{"formula": "W", "sg": "Im-3m", "xc": "HSE06+D3", "effective isotropic shear modulus μ [GPa]": 194, "isotropic modulus of elasticity E [GPa]": 492, "isotropic Poisson's ratio": 0.270, "single-crystal elastic constant C11 [GPa]": 638, "single-crystal elastic constant C12 [GPa]": 216, "single-crystal elastic constant C13 [GPa]": 216, "experiment": "shear modulus = 157 GPa (polycrystal, 298 K, typical value, isotropic), Young's modulus = 400 GPa (bcc), Poisson's ratio = 0.28 (bcc), C11 = 522 GPa, C12 = 199 GPa (single crystal, 298 K)"}
{"formula": "karelianite (vanadium(III) oxide)", "xc": "r2SCAN+D3", "effective isotropic shear modulus μ [GPa]": 92.6, "isotropic modulus of elasticity E [GPa]": 242, "isotropic Poisson's ratio": 0.307, "single-crystal elastic constant C11 [GPa]": 309, "single-crystal elastic constant C12 [GPa]": 124, "single-crystal elastic constant C13 [GPa]": 165, "experiment": "shear modulus = 80.18 GPa (α-Al2O3 type (trigonal), single crystal, 273 K, Hill average, ultrasonic pulse), Poisson's ratio = 0.294 (α-Al2O3 type (trigonal), single crystal, 298 K, Hill average, ultrasonic pulse), C11 = 256 GPa (high-temperature metallic phase, 273 K), C12 = 71.5 GPa (high-temperature metallic phase, 298 K), C13 = 148 GPa (trigonal, single crystal, 293 K, ultrasonic)"}
{"formula": "manganese aluminate spinel", "xc": "AM05", "effective isotropic shear modulus μ [GPa]": 76.1, "isotropic modulus of elasticity E [GPa]": 201, "isotropic Poisson's ratio": 0.321, "single-crystal elastic constant C11 [GPa]": 265, "single-crystal elastic constant C12 [GPa]": 149, "single-crystal elastic constant C13 [GPa]": 149, "experiment": "shear modulus = 88.7 GPa (single crystal, Brillouin scattering), C11 = 271.3 GPa (single crystal, Brillouin scattering), C12 = 164.8 GPa (single crystal, Brillouin scattering)"}
{"formula": "zircon-type terbium vanadate", "xc": "revPBE", "effective isotropic shear modulus μ [GPa]": 46.6, "isotropic modulus of elasticity E [GPa]": 123, "isotropic Poisson's ratio": 0.323, "single-crystal elastic constant C11 [GPa]": 205, "single-crystal elastic constant C12 [GPa]": 38.1, "single-crystal elastic constant C13 [GPa]": 77.0, "experiment": "C11 = 240 GPa, C12 = 55 GPa"}